DFT results

At the HSE06@PBE level, magnesium monoxide in #225 (+1.6% uniaxial strain along [001]) shows a computed smallest direct gap of 6.387 eV. Experimentally, unstrained MgO (NaCl type, Fm-3m) has a band gap of 8.0 eV.
At the HSE06 level, LuBiO in #129 shows a density of 10.11 g/cm³ and an energy above competing phases of 168 meV/atom.
According to PBE+D3(BJ), a 2D sheet of WMo2S6 in #8 (1 layer) has a cleavage energy of 0.53 J/m2.
At the optB86b-vdW level, BaBi2Sb in #164 shows a density of 8.68 g/cm³, an energy above competing phases of 38 meV/atom and a states at Fermi level of 0.58 per eV per atom.
At the diffusion Monte Carlo on cohesion (with LDA's fixed nodes, against r2SCAN+rVV10) level, anti-Ruddlesden–Popper Ca4As2O in #139 shows a correction by diffusion Monte Carlo to the cohesive energy of -0.34 eV per atom.
At the SevenNet-0 (machine-learned potential) level, Hf2SSeTe2 in #12 shows a shear modulus (Hill average) of 12.30 GPa, a Young's modulus (Hill average) of 32.10 GPa, a Poisson's ratio (Hill average) of 0.305, a longitudinal speed of sound in a polycrystal of 2.478 km/s, a transverse speed of sound in a polycrystal of 1.313 km/s and an elastic Debye temperature of 143.8 K.
At the PBEsol level, 2H-metallic silver (started as hcp) shows a resistivity times mean free path, ρλ (in the basal plane) of 7.934 10⁻¹⁶ Ω m², a resistivity times mean free path, ρλ (along c) of 8.743 10⁻¹⁶ Ω m² and an energy relative to the fcc structure of 4.61 meV/atom.
At the PBEsol level, distrontium nitride in #164 shows a magnetic moment of 0.00 μB/atom.
According to PET-OMAD-S+D3(BJ) (machine-learned potential), red copper oxide in #224 (-1% biaxial strain in the (001) plane) has a volume of 12.2 Å³/atom. As measured, unstrained Cu2O (Pn-3m) has a volume of 12.97 Å³/atom (diffraction).
At the PBEsol+DMFT at 600 K with a fixed double counting, paramagnetic level, NiPd2Zn in #123 (double counting: fixed, kelvin: 600) shows a paramagnet's gap by DMFT of 0.0 eV, a paramagnet's largest lasting local moment along one axis by DMFT of 0.7 μB and a largest instantaneous local moment along one axis by DMFT of 1.06 μB.
At the PBEsol level, cubic ceric oxide (at 2.5 GPa) shows a volume of 12.9 Å³/atom. Experiment gives CeO2 (Fm-3m) at ambient pressure a volume of 13.20 Å³/atom (diffraction).
According to r2SCAN+rVV10 with independent particles and r2SCAN+rVV10's gap, trisodium oxybromide in #221 has an electronic permittivity by independent particles of 3.05 and a spread of the onset of absorption between polarisations of 0.00 eV.
According to the Bethe-Salpeter equation (on r2SCAN's bands), Cd(OH)2 in Cm has a binding energy of the lowest singlet exciton by the Bethe-Salpeter equation of 0.433 eV and a height of the lowest singlet exciton above the lowest triplet of 39.2 meV.
According to PBEsol, In2GaAsSb2 in #119 has a volume of 30.4 Å³/atom.
At the HSE06 level, KAuSe2 in P4/mbm shows a computed least direct gap of 1.82 eV.
According to PBEsol, V2TcRu in Fm-3m has a density of 9.45 g/cm³ and a states at Fermi level of 1.07 per eV per atom.
At the PBEsol level, CaTl3 in #221 (remark: without LO-TO splitting) shows a highest zone-center phonon of 144 cm-1.
According to r²SCAN, BaNiSi3 in #107 has a density of 5.03 g/cm³, an energy above competing phases of 107 meV/atom, a cohesive energy of 4.50 eV/atom and a states at Fermi level of 0.36 per eV per atom.
According to HSE06, PtGeI4Br2 in #1 has a computed band gap of 1.20 eV.
At the r²SCAN level, Ca3Cu2O4Cl2 in I4/mmm shows a density of 4.00 g/cm³, an energy above competing phases of -5 meV/atom and a cohesive energy of 4.77 eV/atom.
According to PBE, Au3CuBi2In2Sn in #156 has a density of states within about 0.4 eV of the Fermi level of 0.401 states/eV per atom.
According to r2SCAN+U, TlFePdF6 in #47 has a formation energy of -2.07 eV/atom.
At the PBEsol level, CoCuAg2 in #225 shows a formation energy of 0.39 eV/atom.
According to r²SCAN, LiBeN in #129 has a density of 2.32 g/cm³, an energy above competing phases of 31 meV/atom and a cohesive energy of 4.36 eV/atom.